Simulation summary

In experiments on Se (trigonal, P3121), the hole mass is 1.4 m_e (density-of-states). Se (C2221) was studied in r²SCAN+rVV10, where its electron density of states mass equals 2.3 m_e, its effective density of conduction states at 300 K equals 8.6e+19 per cm³, its distance to the next conduction band equals 0.04 eV, its hole mass equals 0.99 m_e, its hole density of states mass equals 2.2 m_e and its effective density of valence states at 300 K equals 8.1e+19 per cm³.
Within PBEsol+DMFT, Co3Pt6Cu2Ni (C2/m, No. 12) is found to have a largest lasting moment of a d shell in the paramagnet of 1.704 μB and a largest instantaneous moment of a d shell of 1.925 μB.
Within HSE06, the S-Fe pair (SO–FeGa) in β-Ga2O3 is found to have a binding energy (positive if they attract) (Fe_Ga(0) + S_O(+2) → Fe_Ga–S_O(+2)) of 0.07 eV, a binding energy (positive if they attract) (Fe_Ga(0) + S_O(0) → Fe_Ga–S_O(0)) of 0.00 eV and a binding energy (positive if they attract) (Fe_Ga(-1) + S_O(0) → Fe_Ga–S_O(-1)) of 0.18 eV.
LaRh3 on ZnTe(001) was studied in r²SCAN with HSE06 band edges (remark: this method failed its lab check), where its electron barrier equals 0.38 eV and its hole barrier equals 1.58 eV.
Within MS-B86bl, the (100) surface of TiPdNiAu (I-4m2) (9.6 Å film) (remark: doubtful: it includes the strain energy of another functional's geometry) is found to have a surface energy of 2.1 J/m2.
Cd5SSe4 (I-4) was studied in r²SCAN, where its hole mass (harmonic mean over directions) equals 0.255 m_e.
Within r²SCAN, Ba3YPtRuO9 (C2/m, No. 12) is found to have a volume of 15 Å³/atom.
Within PBEsol, Ti2VMo9 (Immm, No. 71) is found to have a longitudinal speed of sound in a polycrystal of 6.269 km/s, a transverse speed of sound in a polycrystal of 3.113 km/s and an elastic Debye temperature of 421.4 K.
VInO2 (R-3m) was studied in HSE06 (remark: doubtful), where its calculated band gap equals 0.7 eV.
TiV5Cr6 (Immm) was studied in r²SCAN + SOC, where its spin magnetisation equals 0.40 T.
Within r²SCAN, Ti5ZnIn2 (I4/mmm, No. 139) is found to have a field gradient Vzz (Zn) of -0.27 ×10²¹ V/m², a field gradient's asymmetry (Zn) of 0.00, a quadrupole coupling size (Zn) of 0.809 MHz, a highest NQR line (Zn) of 0.243 MHz, a field gradient Vzz (In) of -12.4 ×10²¹ V/m² and a field gradient's asymmetry (In) of 0.00.
Li2ZnI4 (Fd-3m, No. 227) was studied in r²SCAN+rVV10, where its highest vibration at Γ, without the longitudinal shift equals 295 cm⁻¹, its strongest Raman line between 120 and 400 cm⁻¹ equals 132 cm⁻¹, its scattering efficiency of the strongest Raman line between 120 and 400 cm⁻¹ equals 496.1 10⁻⁹ per cm and steradian, its share of the strongest Raman line between 120 and 400 cm⁻¹ in the spectrum's area equals 53 % and its scattering efficiency of all the Raman lines between 120 and 400 cm⁻¹, longitudinal ones aside equals 514.2 10⁻⁹ per cm and steradian.
AlCrMoO6 (P42nm) was studied in r²SCAN+U, where its energy above hull equals 33 meV/atom and its density equals 5.02 g/cm³.
NaInO2 (R-3m) was studied in r²SCAN, where its density equals 5.70 g/cm³, its energy above competing phases equals -171 meV/atom and its cohesive energy equals 4.17 eV/atom.
La2Ni3Ir (R-3m, No. 166) was studied in r²SCAN, where its states at Fermi level with spin-orbit coupling equals 0.73 per eV per atom and its cohesive energy with spin-orbit coupling equals 5.05 eV/atom.
Within r²SCAN+rVV10, K2LaCeTe4 (P2/m) is found to have a field gradient Vzz (La) of 1.81 ×10²¹ V/m², a field gradient's asymmetry (La) of 0.15, a quadrupole coupling size (La) of 9.01 MHz and a highest NQR line (La) of 1.93 MHz.
Ba substituting for Zr (BaZr) in monoclinic ZrO2 (P21/c, No. 14) was studied in HSE06 (remark: the host may rearrange around Ba_Zr(+2); a lower state of Ba_Zr(+2) may be missing; shallow levels aren't counted), where its highest stable charge equals 2 e.
A Pb-site vacancy (VPb) in Pb2Te3 (C2/c, No. 15) (in the growth that favours it most) was studied in r²SCAN+rVV10 with HSE06 band edges (remark: further charges may be stable), where its formation energy with Fermi level at valence band top (charge -2) equals 0.67 eV.
Cd substituting for Zr in beta-ZrSi (Cmcm) (25% Cd) was studied in PBEsol+SOC, where its density of states within about 0.4 eV of the Fermi level equals 0.466 states/eV per atom.
SrB12Cl12 (P31c, No. 159) was studied in r²SCAN, where its energy above hull equals 0.0 meV/atom, its cohesive energy equals 4.71 eV/atom and its density equals 2.03 g/cm³.
Within r²SCAN with HSE06 band edges, S vacancy in Ag2HgSiS4 (I-42m) (in the growth that favours it most) is found to have a formation energy with Fermi level in mid gap of 1.50 eV.
VNiZn2 (P4/mmm, No. 123) was studied in r²SCAN, where its reflectance (450 nm) equals 57 %, its reflectance (550 nm) equals 55 %, its reflectance (633 nm) equals 55 % and its reflectance (650 nm) equals 55 %.
When Ga2Al3N5 (alloy, P63mc) is measured, the band gap is 5.0 eV (film, 10 K, band-edge photoluminescence peak). Ga2Al3N5 (I4/mmm) was studied in HSE06, where its calculated band gap equals 3.4 eV.
ScZrNi2 (Fm-3m, No. 225) was studied in SevenNet-l3i5 (machine-learned potential), where its lowest optical phonon at the zone centre (negative if imaginary) equals 19.45 cm⁻¹.